Simulation summary

Pd8Ni4La in I4/mmm; r2SCAN+SOC; Ni orbital moment for magnetization along the c axis: 0.062 μB; La orbital moment for magnetization along the a axis: -0.002 μB; Ni orbital moment for magnetization along the a axis: 0.065 μB
wurtsalt ZnZrN2 in P3m1; PET-MAD-S 1.6 (machine-learned potential); heat of formation: -1.17 eV per atom
PtGaAlTl6O8 in F-43m; EV93 (remark: doubtful); m_e*: 0.16 m₀
BaNi2As2O8 in R-3; r2SCAN+U; hull distance: 0.0 meV per atom; density ρ: 5.26 g/cm³
Ni3(AsO4)2 in Cmce, (111) surface; r2SCAN; specific surface energy: 1.22 J/m2
TaRb2FrO4 in I-42m, +1% isotropic strain within the (001) plane; HSE06; calculated bandgap: 4.80 eV
MgPd7As2 in I4/mmm; r2SCAN; intraband plasma frequency: 4.17 eV; square root of the mean-square Fermi velocity: 6.23 ×10⁵ m/s; ρ·λ: 20.0 ×10⁻¹⁶ Ω m²; ω_p,min: 4.04 eV; maximum Drude plasma frequency: 4.41 eV; ρλ along the most favorable axis: 18.1 ×10⁻¹⁶ Ω m²
niobium tin carbide MAX phase; r2SCAN; dω_max/dP: 3.9 cm-1/GPa; −d ln ω_max/d ln V: 1.07; minimum mode Grüneisen parameter for frequencies at or above 50 cm-1: 0.49; elastic bulk modulus: 170 GPa [measured: bulk modulus = 180 GPa (211 MAX phase, hexagonal, powder, 300 K, high-pressure synchrotron XRD in DAC)]
ordered PbZr0.25Ti0.75O3 in I4mm; r2SCAN; frequency of the most intense Raman mode: 77 1/cm; percentage share of the strongest Raman line in the spectrum's area: 13; Raman scattering efficiency of the most intense mode: 620 ×10⁻⁹ per cm per sr; total Raman scattering efficiency S: 4600 ×10⁻⁹ per cm per sr; average high-frequency dielectric constant ε_∞: 5.93
VMnBaF7 in C2/c; HSE06; max abs(m) in Mn atomic spheres: 4.18 μB; max abs(m) in V atomic spheres: 1.59 μB
OsFeY in Cmcm; r2SCAN; bulk elastic modulus: 147 GPa
K2La(NO3)5·2H2O in Fdd2; r2SCAN; isochoric specific heat capacity (298 K): 0.776 J/g·K
SnNi4Ag in F-43m; PBEsol; density of electronic states g(E) within roughly 0.4 eV on either side of the Fermi level: 1.102 states/eV per atom
IrMnLiO6 in C2; r2SCAN shifted to the HSE06 gap; calculated offset of the absorption onset above the band gap: 0.04 eV; optical absorption edge at 10 μm⁻¹ (direct transitions only): 0.87 eV; direct contribution to the absorption coefficient at 589 nm: 29 per μm; photovoltaic efficiency limit of a 0.5 μm film from direct optical transitions: 25.1 %
Ag7Cu in P4/mmm, +1% biaxial strain in the (110) plane; vdW-DF-cx; density of electronic states g(E) within roughly 0.2 eV on either side of the Fermi level: 0.281 states/eV per atom
ordered Cd0.4Hg0.4Zn0.2S in R3m, -0.75% isotropic strain within the (0001) plane; PBEsol; average volume per atom: 23.6 Å³/atom
fcc Ir in Fm-3m; MS2; average volume per atom: 14.0 Å³/atom [measured: volume = 14.15 Å³/atom (diffraction)]
rosiaite-type calcium metaantimonate, Sb-site Si (SiSb), growth conditions giving the lowest defect formation energy; r2SCAN with HSE06 band edges (remark: further charges may be stable); defect formation enthalpy with the Fermi energy at midgap: 2.19 eV
Xe(110) deposited on AgInSe2(110); r2SCAN+rVV10 with HSE06 band edges; VBM of Xe relative to AgInSe2: -2.46 eV; CBM of Xe relative to AgInSe2: 3.63 eV
MgNi4Bi in F-43m; r2SCAN; average atomic basin volume of magnesium from Bader analysis: 5.6 Å³; average atomic basin volume of nickel from Bader analysis: 13.8 Å³; average atomic basin volume of bismuth from Bader analysis: 21.9 Å³
Ni6V7 in R-3m; r2SCAN+SOC; Ni orbital moment for magnetization along the a axis: 0.008 μB
TaTlRb2Se4 in I-42m; r2SCAN+rVV10 shifted to the HSE06 gap; refractive index for 589 nm light polarised normal to the c axis: 2.35; c-axis refractive index at 589 nm: 2.68
M'-LuTaO4 in P2/c, N on O's site, site 4g at 0.27 0.43 -0.0, in the growth that favours it most; r2SCAN with HSE06 band edges (remark: further charges may be stable); defect formation enthalpy with the Fermi energy at midgap: 1.42 eV
NbCo2B2 in I4/mmm; r2SCAN; absorption cross section per unit volume of a small sphere in water from 400 to 700 nm: 15 μm²/μm³; absorption cross section per unit volume of a small sphere in water from 700 to 1350 nm: 4.3 μm²/μm³